The measured electron affinity of barium is 0.14 eV. The electron affinity of the lanthanum atom is 0.56 eV.